GGA-PBEsol gives Cu1 Fe2 Ni3 in P4/mmm a mean atomic volume of 10.8 Å³ per atom.
r²SCAN gives CaIrB in Cmce a 400–700 nm absorption cross section per volume of a sphere in water in the small-particle limit of 17 μm²/μm³ and a 700–1350 nm absorption cross section per volume of a sphere in water in the small-particle limit of 5.8 μm²/μm³.
r2SCAN+U predicts that Co1 Ga1 Ge1 O5 in P4/nmm has a mean atomic volume of 11.6 Å³ per atom.
r2SCAN+rVV10 predicts that As2 Hg1 S4 in C2/m has an electron effective mass along b of 0.26 m0, an electron effective mass at 11° from the normal to the ab plane of 0.40 m0 and an effective mass of electrons at an angle of 11° to the crystallographic a axis of 0.94 m0.
r²SCAN predicts that Cs3 H5 Mg1 in I4/mcm has an energy separation between the two highest valence bands of 1.00 eV.
r²SCAN gives MgCdGa4S8 in P-4 a conduction-band effective mass parallel to the ab plane of 0.26 m0 and a me* along c of 0.30 m0.
r²SCAN predicts that F4 H3 K1 in R-3c has a mean atomic volume of 11.5 Å³ per atom. As measured, it has a volume of 11.86 Å³/atom (diffraction).
r²SCAN gives Al3 Ga2 Zn2 in P-1 an ε″ (interband, 0.5 eV) of 113, an ε″ (interband, 0.75 eV) of 75, an ε″ (interband, 1 eV) of 64, an ε″ (interband, 1.25 eV) of 47, an ε″ (interband, 1.5 eV) of 36 and an ε″ (interband, 2 eV) of 28.
r2SCAN with spin–orbit coupling predicts that mobile electrons in Cl2 F1 Tb1 in C2/c has a maximum PF/τ at 300 K of 15 ×10¹⁰ W/(m K² s), a maximum PF/τ at 600 K of 31 ×10¹⁰ W/(m K² s) and a maximum PF/τ at 900 K of 43 ×10¹⁰ W/(m K² s).
r2SCAN+U gives La2NiIrO6 in P21/c an abs(m_spin) on Ni (SOC) of 1.66 μB.
r2SCAN with spin–orbit coupling gives mobile electrons in Ca1 Cu2 F8 in I422 a maximum PF/τ at 300 K of 14 ×10¹⁰ W/(m K² s), a maximum PF/τ at 600 K of 18 ×10¹⁰ W/(m K² s) and a maximum PF/τ at 900 K of 16 ×10¹⁰ W/(m K² s).
r²SCAN gives the (101) surface of Ca1 Mn2 P2 in I4/mmm (outermost layer P, subsurface Mn) a m_loc of the uppermost Mn sites of 3.85 μB.
r2SCAN+rVV10 gives the rhombohedral Sb2Te3(0001)/tetragonal ZnF2(101) interface an ideal work of separation of 0.30 J m⁻², a closest atomic contact across the interface of 3.00 Å and a potential step due to the interface dipole of -0.59 eV.
r2SCAN+rVV10 predicts that Bi1 Cs3 Sm2 Te6 in C2/m (remark: 4f levels left out) has an E_above_hull of 5 meV per atom, a crystal density of 5.75 g/cm³ and a DFT+SOC formation energy of -1.335 eV atom⁻¹.
r²SCAN gives Ag1 Al1 Sr1 in Pnma a real part ε1 of the complex permittivity for 633 nm light of -4.2 and an optical dielectric constant (imaginary part, 633 nm) of 18.
HSE predicts that O12 Ti1 V7 in P1 has a calculated band gap of 1.07 eV.